La5Co2Pt (I4/mcm) by r²SCAN -> ΔE_hull 108 meV per atom, cohesive energy Ec 4.63 eV/atom, electronic density of states at the Fermi level N(EF) 0.79 per eV per atom, Sommerfeld parameter γ from the bare DOS at EF 14.96 mJ/(mol K²), D_calc 8.22 g/cc, formation energy E_f calculated with spin–orbit coupling (SOC) -0.277 eV/atom
Ti6Pd5Zn (Cmmm) by r²SCAN -> ΔE_hull 47 meV per atom, cohesive energy Ec 4.66 eV/atom, electronic density of states at the Fermi level N(EF) 0.84 per eV per atom, Sommerfeld parameter γ from the bare DOS at EF 23.6 mJ/(mol K²), D_calc 7.93 g/cc
AuRh4La2Ge3 (P-4m2, No. 115) by r²SCAN -> ΔE_hull 87 meV per atom, cohesive energy Ec 5.30 eV/atom, electronic density of states at the Fermi level N(EF) 0.49 per eV per atom, Sommerfeld parameter γ from the bare DOS at EF 11.6 mJ/(mol K²), D_calc 9.65 g/cc, formation energy E_f calculated with spin–orbit coupling (SOC) -0.836 eV/atom
ScGd3O6 (Cmc21, No. 36) by r2SCAN, quasi-harmonic to first order, at constant pressure, with the electrons' part, if any -> CP (r²SCAN, T = 300 K) 206 J/(mol K)
Zn3Pt2NiLa3 (P-62m, No. 189) by r²SCAN -> ΔE_hull 16 meV per atom, cohesive energy Ec 4.35 eV/atom, electronic density of states at the Fermi level N(EF) 0.71 per eV per atom, Sommerfeld parameter γ from the bare DOS at EF 15.12 mJ/(mol K²), D_calc 9.24 g/cc, formation energy E_f calculated with spin–orbit coupling (SOC) -0.754 eV/atom
4H-gold (Au) by r²SCAN -> ΔE_hull 0.0 meV per atom, cohesive energy Ec 3.42 eV/atom, electronic density of states at the Fermi level N(EF) 0.27 per eV per atom, Sommerfeld parameter γ from the bare DOS at EF 0.64 mJ/(mol K²), D_calc 18.63 g/cc; vs experiment: Au (Fm-3m): cohesive energy = 3.9 eV per atom (sublimation energy), Sommerfeld coefficient = 0.69 mJ/(mol K²) (from the low-temperature heat capacity); Au (native gold, Fm-3m): density = 19 g/cm³
AgPd14Mg (Amm2, No. 38) by r²SCAN -> ΔE_hull 27 meV per atom, cohesive energy Ec 3.99 eV/atom, electronic density of states at the Fermi level N(EF) 1.05 per eV per atom, Sommerfeld parameter γ from the bare DOS at EF 39.5 mJ/(mol K²), D_calc 11.12 g/cc
NiPd6Ag2 (Fmmm) by r²SCAN -> ΔE_hull 50 meV per atom, cohesive energy Ec 3.88 eV/atom, electronic density of states at the Fermi level N(EF) 0.60 per eV per atom, Sommerfeld parameter γ from the bare DOS at EF 12.78 mJ/(mol K²), D_calc 11.19 g/cc
Ni15AlSn4 (P4/mmm) by r²SCAN -> ΔE_hull 10 meV per atom, cohesive energy Ec 4.50 eV/atom, electronic density of states at the Fermi level N(EF) 0.52 per eV per atom, Sommerfeld parameter γ from the bare DOS at EF 24.4 mJ/(mol K²), D_calc 9.38 g/cc, formation energy E_f calculated with spin–orbit coupling (SOC) -0.182 eV/atom
Fe2CeSi2 (I4/mmm, No. 139) by r²SCAN -> ΔE_hull 0.0 meV per atom, cohesive energy Ec 5.04 eV/atom, electronic density of states at the Fermi level N(EF) 0.53 per eV per atom, Sommerfeld parameter γ from the bare DOS at EF 6.25 mJ/(mol K²), D_calc 6.22 g/cc
In6ZnY (P4/mmm, No. 123) by r²SCAN -> ΔE_hull 92 meV per atom, cohesive energy Ec 2.68 eV/atom, electronic density of states at the Fermi level N(EF) 0.46 per eV per atom, Sommerfeld parameter γ from the bare DOS at EF 8.72 mJ/(mol K²), D_calc 7.26 g/cc
Pt3SrBa3 (R-3, No. 148) by r²SCAN -> ΔE_hull 43 meV per atom, cohesive energy Ec 4.35 eV/atom, electronic density of states at the Fermi level N(EF) 0.45 per eV per atom, Sommerfeld parameter γ from the bare DOS at EF 7.35 mJ/(mol K²), D_calc 7.56 g/cc, formation energy E_f calculated with spin–orbit coupling (SOC) -0.718 eV/atom
ordered CaSe0.75S0.25 (P4/mmm, No. 123) by r2SCAN+rVV10 -> constant-volume heat capacity (Cv, 50 K) 12.6 J/(mol K), constant-volume heat capacity (Cv, 100 K) 31.6 J/(mol K), constant-volume heat capacity (Cv, 200 K) 44.0 J/(mol K), constant-volume heat capacity (Cv, 298 K) 47.0 J/(mol K), constant-volume heat capacity (Cv, 600 K) 49.2 J/(mol K), constant-volume heat capacity (Cv, 1000 K) 49.6 J/(mol K)
Nb8N (P42/mnm) by r²SCAN -> ΔE_hull 26 meV per atom, cohesive energy Ec 6.57 eV/atom, electronic density of states at the Fermi level N(EF) 0.82 per eV per atom, Sommerfeld parameter γ from the bare DOS at EF 17.37 mJ/(mol K²), D_calc 8.36 g/cc
V2NiS4 (C2/m, No. 12) by PBEsol+DMFT -> γ 21.350 mJ/(mol K²)
AlAuSe2 (P42/m, No. 84) by r2SCAN+rVV10 -> constant-volume heat capacity (Cv, 50 K) 40.4 J/(mol K), constant-volume heat capacity (Cv, 100 K) 63.2 J/(mol K), constant-volume heat capacity (Cv, 200 K) 85.2 J/(mol K), constant-volume heat capacity (Cv, 298 K) 92.4 J/(mol K), constant-volume heat capacity (Cv, 600 K) 97.6 J/(mol K), constant-volume heat capacity (Cv, 1000 K) 99.2 J/(mol K)
AuNi4Ti (F-43m, No. 216), at p = 10 GPa by PBEsol+DMFT -> γ 12.996 mJ/(mol K²)
Al3Co6MoTi2 (P4/mmm, No. 123) by PBEsol+DMFT -> γ 40.22 mJ/(mol K²)
PaIn2Br6 (P21/c, No. 14) by r2SCAN+rVV10 -> 50 K vibrational entropy 136.8 J/(mol K), 100 K vibrational entropy 257.4 J/(mol K), 200 K vibrational entropy 401.4 J/(mol K), 298 K vibrational entropy 488.7 J/(mol K), 600 K vibrational entropy 644.4 J/(mol K), 1000 K vibrational entropy 758.7 J/(mol K)
Mo3N (P6322) by PBEsol+DMFT -> γ 7.668 mJ/(mol K²)
GaMn2Zr2GeC2 (P-6m2, No. 187), SL with (m, n) = (1, 1) by PBEsol+DMFT -> γ 47.432 mJ/(mol K²)
Ba4GeBr3 (P2/c, No. 13) by r2SCAN+rVV10 -> ΔE_hull 0.0 meV per atom, cohesive energy Ec 3.87 eV/atom, electronic density of states at the Fermi level N(EF) 0.35 per eV per atom, Sommerfeld parameter γ from the bare DOS at EF 6.64 mJ/(mol K²), D_calc 4.77 g/cc
amorphous Te67Ge25Ga8 by r2SCAN+rVV10 (remark: a learned potential made the glass) -> vibrational entropy at 300 K 5.60 k_B per atom, zero-point energy (ZPE) 20.5 meV per atom
InCuTb (P-62m, No. 189) by r²SCAN -> ΔE_hull 0.0 meV per atom, electronic density of states at the Fermi level N(EF) 0.37 per eV per atom, Sommerfeld parameter γ from the bare DOS at EF 2.64 mJ/(mol K²), D_calc 8.92 g/cc
Ca5SrS6 (C2/m, No. 12) by r²SCAN -> 50 K vibrational entropy 19 J/(mol K), 100 K vibrational entropy 92 J/(mol K), 200 K vibrational entropy 241 J/(mol K), 298 K vibrational entropy 348 J/(mol K), 600 K vibrational entropy 548 J/(mol K), 1000 K vibrational entropy 700 J/(mol K)
Cu2IrTe6 (P-31m, No. 162) by PBEsol+DMFT -> γ 11.907 mJ/(mol K²)
Ti6C5 (C2/m, No. 12), element: C by r2SCAN, harmonic, at constant volume -> harmonic heat capacity CV at 298 K (r2SCAN) 191 J/(mol K)
Y3Se4 (C2/m, No. 12) by r2SCAN+rVV10 -> ΔE_hull 0.0 meV per atom, cohesive energy Ec 5.59 eV/atom, electronic density of states at the Fermi level N(EF) 0.27 per eV per atom, Sommerfeld parameter γ from the bare DOS at EF 4.48 mJ/(mol K²), D_calc 5.14 g/cc
AgMg3 (Pmmn, No. 59) by r²SCAN -> ΔE_hull 24 meV per atom, cohesive energy Ec 2.11 eV/atom, electronic density of states at the Fermi level N(EF) 0.31 per eV per atom, Sommerfeld parameter γ from the bare DOS at EF 2.88 mJ/(mol K²), D_calc 3.79 g/cc
antifluorite disodium oxide (Na2O) by r²SCAN -> constant-volume heat capacity (Cv, 50 K) 8.7 J/(mol K), constant-volume heat capacity (Cv, 100 K) 31.8 J/(mol K), constant-volume heat capacity (Cv, 200 K) 57.6 J/(mol K), constant-volume heat capacity (Cv, 298 K) 66.0 J/(mol K), constant-volume heat capacity (Cv, 600 K) 72.6 J/(mol K), constant-volume heat capacity (Cv, 1000 K) 74.1 J/(mol K); vs experiment: heat capacity = 68.2 J/(mol K) (298.15 K)
Sc3Au4Zn2 (C2/m) by r²SCAN -> ΔE_hull 49 meV per atom, cohesive energy Ec 3.88 eV/atom, electronic density of states at the Fermi level N(EF) 0.52 per eV per atom, Sommerfeld parameter γ from the bare DOS at EF 11.07 mJ/(mol K²), D_calc 10.65 g/cc, formation energy E_f calculated with spin–orbit coupling (SOC) -0.714 eV/atom
Sn3AlPd2 (Pn-3m, No. 224) by r²SCAN -> average linear thermal expansion coefficient at 300 K 14.13 ×10⁻⁶ K⁻¹, Grüneisen parameter at 300 K 2.162, Cp at 300 K 149.76 J/(mol K), entropy at 298.15 K 236.40 J/(mol K)